First-principles data

[r²SCAN] PmPr₂K₃O₆ (#12) (remark: 4f levels left out): distance to the convex hull = 1 meV per atom, D_calc = 4.95 g cm⁻³
[r²SCAN+U] CoZn₂Cs₃F₉ (#166): valence-band separation Ev1 − Ev2 within the VBM spin channel = 0.00 eV, energy separation between the spin-up and spin-down valence-band maxima = 0.76 eV
[PBE0] rutile tin dioxide (#136), defect pair of Ta replacing Sn and a Sn vacancy defect (remark: Ta_Sn–v_Sn(+1) can rearrange into a lower defect; the host may rearrange around Ta_Sn–v_Sn(+1); Ta_Sn–v_Sn can rearrange into a lower defect; v_Sn(0) can rearrange into a lower defect; the host may rearrange around v_Sn(0); v_Sn can rearrange into a lower defect): association energy for Ta_{Sn}• + Vac_{Sn}× ⇌ (Ta_{Sn}–Vac_{Sn})• (energy released on pairing) = 1.50 eV
[r²SCAN] La₄As₂O₃S₆ (010) surface (#45), top layer half a plane of O, then LaS: surface energy γ = 0.6 J/m^2
[r²SCAN+rVV10] hexagonal Hf(0001)/tetragonal Ba₄Sb₂O(001) interface: shortest interatomic distance across the interface = 2.97 Å, interfacial dipole shift = 2.25 eV
[PBEsol] MgSe (P42/mnm), +3.38% shear strain between [001] and [110]: E_strain = 1.218 meV per atom, σ_shear = 0.428 GPa
[r²SCAN with spin–orbit coupling] GeAsSe (#52): σ/τ (undoped, 900 K) = 0.00025 ×10¹⁸ per Ω m s
[PBEsol] W₄VNb₅ (101) surface (#123), 6.3 Å thick film: average DOS within approximately ±0.2 eV of the Fermi level = 1.184 states/eV per atom
[r²SCAN] Pd₂Ca₃Sb₂ (#57): density of states at the Fermi level with spin-orbit coupling = 0.19 per eV per atom
[r²SCAN] PbCd(CO3)2 (R-3): avg. Bader charge (Pb) = 1.54 e, avg. Bader charge (Cd) = 1.46 e, avg. Bader charge (C) = 2.36 e, avg. Bader charge (O) = -1.29 e
[r²SCAN] Cu8Al2Si (C2/m): dNN(Cu–Si) = 2.47 Å, dNN(Cu–Al) = 2.50 Å, NN Cu–Cu separation = 2.50 Å
[PBEsol] GaYN₂ (#10): frequency of the lowest Γ-point optical mode (negative values denote imaginary frequencies) = -274.4 cm⁻¹
[BEEF-vdW] thallium arsenic selenide (#160): formation energy = -0.4 eV atom⁻¹
[r²SCAN] Ga₄CuSc₅ (#123): electric field gradient Vzz at Cu = 1.14 ×10²¹ V/m², electric field gradient asymmetry η at the copper nucleus = 0.00, modulus of the copper nuclear quadrupole coupling e²Qq/h = 6.06 MHz, highest pure quadrupole resonance frequency of copper = 3.03 MHz
[r²SCAN] Ga₂Ni₈Sb (#12): density of states at the Fermi level with spin-orbit coupling = 0.81 per eV per atom
[LAK] AgAl6 (I4/mmm), neutral Al vacancy (site 1 of 3), 35-atom cell, Ag-rich (remark: doubtful: it includes the strain energy of another functional's geometry): formation energy E_f = 0.9 eV
[r²SCAN+rVV10] AlGeSe3 (P-31m), at 600 K: median group velocity of heat-carrying phonons along the direction of highest thermal conductivity = 2.5 km s⁻¹, median τ of heat-carrying phonons along the κ_max direction = 8.8 ps
[r²SCAN] MgCdS2 (P-4m2), at 300 K: lattice thermal conductivity κL = 12 W/m-K, kL (no isotope scattering) = 12 W/m-K, lattice thermal conductivity including grain-boundary scattering (100 nm grains) = 6.1 W/m-K, lattice component of thermal diffusivity = 7.7 mm²/s, isochoric heat capacity per unit volume = 1.56 MJ/(m³ K), heat-capacity-weighted anharmonic phonon linewidth as a percentage of frequency = 1.3
[r²SCAN] Al₃GaTcMg (#182): formation energy = -0.1 eV atom⁻¹
[r²SCAN] CaTe2O5 (P21/c): cell volume per atom = 17 Å3/atom [experiment: volume 16.87 Å³/atom (293 K, diffraction)]
[r²SCAN] YAg2 (I4/mmm): computed electronic band gap = 0.0 eV
[r²SCAN] NiCoNb₄ (#97): formation energy = -0.1 eV atom⁻¹
[PBEsol+DMFT] GaInRu₄Fe₂ (#123): largest long-lived d-shell local moment in the paramagnetic state = 2.692 μB, max. instantaneous d moment = 2.892 μB
[r²SCAN] Al₂Rh₄CrSc (#123): log-log slope of magnetic moment versus volume = 0.71, bulk modulus (K) = 191 GPa